DFT results

At the DFT (r2SCAN) level, Si$_{3}$P$_{2}$ (space group P2$_{1}$/m) shows a CBM effective mass of 0.39 m_0.

According to RPBE, GeC (germanium carbide) (space group R$\bar{3}$m) (+2.4% axial strain in the [0001] direction) has a CBM effective mass of 0.30 m_0.

At the DFT (r2SCAN) level, SnWO$_{5}$ (space group Pmc2$_{1}$) (+1% axial strain in the [001] direction) shows a CBM effective mass of 1.48 m_0.

According to PBE+D3(BJ), ZnH$_{2}$O$_{2}$ (space group P$\bar{3}$m1) has a CBM effective mass of 0.34 m_0.

According to r2SCAN+D4, LuCl3 (space group P63/mmc) has a CBM effective mass of 0.81 m_0.

At the GLLB-SC level, K2NiF4-type dibarium stannate (+1.6% axial strain in the [001] direction) shows a CBM effective mass of 0.45 m_0.

According to DFT (PBE), CaWO4 (space group I41/amd) has a CBM effective mass of 1.19 m_0.

At the DFT (r2SCAN) level, paraelectric hexagonal YGaO$_{3}$ shows a CBM effective mass of 0.38 m_0.

At the revTPSS level, ordered InP$_{0.75}$Sb$_{0.25}$ (space group I$\bar{4}$2m) shows a CBM effective mass of 0.03 m_0.

According to DFT (PBEsol), spinel magnesium orthogermanate (under biaxial strain of +2.25% in the (001) plane, other dimensions fixed) has a CBM effective mass of 0.30 m_0.

At the DFT (PBEsol) level, B$_{3}$SbAs$_{2}$ (space group Imm2) shows a CBM effective mass of 0.29 m_0.

At the PW91 level, B1 rubidium chloride shows a CBM effective mass of 0.43 m_0. Experimentally, it has an electron mass of 1.03 m_e (polaron mass, cyclotron resonance).

At the PBEsol+D3 level, defect chalcopyrite cadmium selenogallate (space group I$\bar{4}$) shows a CBM effective mass of 0.13 m_0. Experiment gives CdGa2Se4 (I-4) an electron mass of 0.14 m_e (single crystal, 13 K, analysis of measured exciton spectra).

At the DFT (PBEsol) level, Y$_{3}$ScO$_{6}$ (space group R3) shows a CBM effective mass of 0.65 m_0.

According to WC, corundum-type In2O3 (space group R-3c) (+4.5% shear strain between [1-100] and [0001]) has a CBM effective mass of 0.15 m_0. In the lab, unstrained In2O3 (cubic, Ia-3) shows an electron mass of 0.3 m_e.

According to r2SCAN+rVV10, GeIBr (space group P3m1) has a CBM effective mass of 0.39 m_0.